DFT results

crystal & space group & case & functional & computed Eg [eV] & lab value \\
\hline
Nb₄Zn₃ & P6/mmm, no. 191 & in the Nb₄Al₃ lattice & mBEEF & 0.00 & - \\
CoPdNi₂(110) slab & P4/mmm, no. 123 & slab thickness = 9.1 Å & HSE06 & 0.00 & - \\
NaSbTe2 & Amm2 & P1 order with 50% unlike pairs & PBEsol & 0.21 & NaSbTe2 (alloy, Fm-3m): band gap 0.47 eV \\
V1.5In0.5O3 & C2/c & random alloy & HSE06 & 2.38 & - \\
W4S5Se3 & P3m1 & at 0.5 GPa & HISS+SOC & 0.71 & - \\
InPb & P4/mmm, no. 123 & in the InSn lattice & HISS & 0.00 & unstrained InPb (phase not stated): band gap 0 eV (a metal, no gap) \\
Ag₂Ga₅Al & I4/mmm, no. 139 & - & HSE12s & 0.00 & - \\
α-quartz GeO2 & P3121 & +0.8% uniaxial strain along [1-100] & HSE06 & 5.47 & unstrained GeO2 (hexagonal, quartz type, P3121): band gap 6.6 eV \\
SrCuScTe₃ & Cmcm, no. 63 & - & HSE06 & 0.92 & - \\
M-YTaO₄(110) slab & C2/c, no. 15 & slab thickness = 9.5 Å & HSEsol & 5.31 & bulk YTaO4 (C2/c): optical gap 5.0 eV (single crystal, absorption edge from Tauc plots of polarized transmittance) \\
C₁₄H₁₅NOS & Pc, no. 7 & - & r²SCAN+rVV10 & 3.62 & - \\
C₂₀H₂₀Br₄I₂N₄ & P-1, no. 2 & - & r²SCAN+rVV10 & 2.33 & - \\